Li4O6TiZr (space group C2) by G0W0 with the Bethe-Salpeter equation (from r²SCAN) → calculated optical gap by G0W0 and the Bethe-Salpeter equation 4.59 eV, energy of the lowest direct exciton by G0W0 and the Bethe-Salpeter equation 4.59 eV, calculated binding energy of the exciton that the optical gap counts 0.64 eV
alpha-lithium magnesium nitride (space group F-43m) by r²SCAN → volume 10 Å³/atom
Ba2HfO6Ti (space group Fm-3m) by r²SCAN → highest vibration at Γ, without the longitudinal shift 786 cm⁻¹, strongest Raman line between 700 and 1400 cm⁻¹ 786 cm⁻¹, scattering efficiency of the strongest Raman line between 700 and 1400 cm⁻¹ 61.4 10⁻⁹ per cm and steradian, scattering efficiency of all the Raman lines between 700 and 1400 cm⁻¹, longitudinal ones aside 61.4 10⁻⁹ per cm and steradian, share of the strongest Raman line between 700 and 1400 cm⁻¹ in the spectrum's area 60 %
rock-salt barium sulphide (space group Fm-3m), external pressure of 1.5 GPa by PBEsol+D3(BJ) → volume 30 Å³/atom; vs experimental value: BaS (Fm-3m) at ambient pressure: volume = 32.58 Å³/atom (diffraction)
BaAgO2 (space group Cmcm) by r²SCAN → volume 18 Å³/atom
SSe7Sn2Zr2, 2D sheet by GGA-PBE → work function 5.8 eV
F2MnNiO2 (space group Cmmm) by r²SCAN+rVV10 → density 5.13 g/cm³, cohesive energy 4.73 eV/atom
Cl2GaI5Pt (space group P-1) by r²SCAN+D4 → density 5.08 g/cm³
Al2LiNi (space group Fm-3m) by r²SCAN → net moment 0.0 μB/atom
Zn2P2S6 (space group C2/m) by r²SCAN+rVV10 → volume 20 Å³/atom
Al6Li2Pt3 (space group Immm) by r²SCAN, for the best-conducting or the mean polarisation → energy of the lowest plasmon for the best-conducting or the mean polarisation 2.57 eV
Cl6NbS2Ta (space group Cc) by r²SCAN+rVV10 → net moment 0.0 μB/atom
BCSc (space group Cmcm) by r²SCAN → density 3.48 g/cm³, cohesive energy 6.57 eV/atom, states at Fermi level 0.17 per eV per atom
Cs3F11Pb2 (space group I4/mmm) by r²SCAN → volume 23 Å³/atom
AsIn4NP2 (space group R3m) by PET-OMat-S+D3(BJ) (machine-learned potential) (remark: without LO-TO splitting) → top optical phonon 480 cm-1
antifluorite disodium oxide by GW (G₀W₀@PBEsol) → calculated band gap 3.8 eV
praseodymium aluminate (PrAlO3) (space group Pm-3m) by r²SCAN → energy of formation -3.6 eV/atom
AgLa2O6Ru (space group Pnnm) by r²SCAN → energy of formation -2.3 eV/atom
c-boron arsenide by r²SCAN → bulk modulus 141 GPa; vs experimental value: bulk modulus = 148 GPa (zinc blende)
COTaW (space group P3m1) by PET-OMAD-S (machine-learned potential) → lowest optical phonon at the zone centre (negative if imaginary) 73.18 cm⁻¹
Ba2Li2N3Y (space group P3m1) by rev-vdW-DF2 → density 4.81 g/cm³, energy above competing phases 95 meV/atom, states at Fermi level 0.17 per eV per atom
AlCo2Ag (space group P4/mmm) by GGA-PBEsol → lowest optical phonon at the zone centre (negative if imaginary) 87.35 cm⁻¹
MnSnO3(OH) (space group Pc) by r²SCAN+rVV10 → density 5.74 g/cm³, cohesive energy 4.73 eV/atom
AcAs2Ru2 (space group I4/mmm) by r²SCAN+rVV10 → volume 20 Å³/atom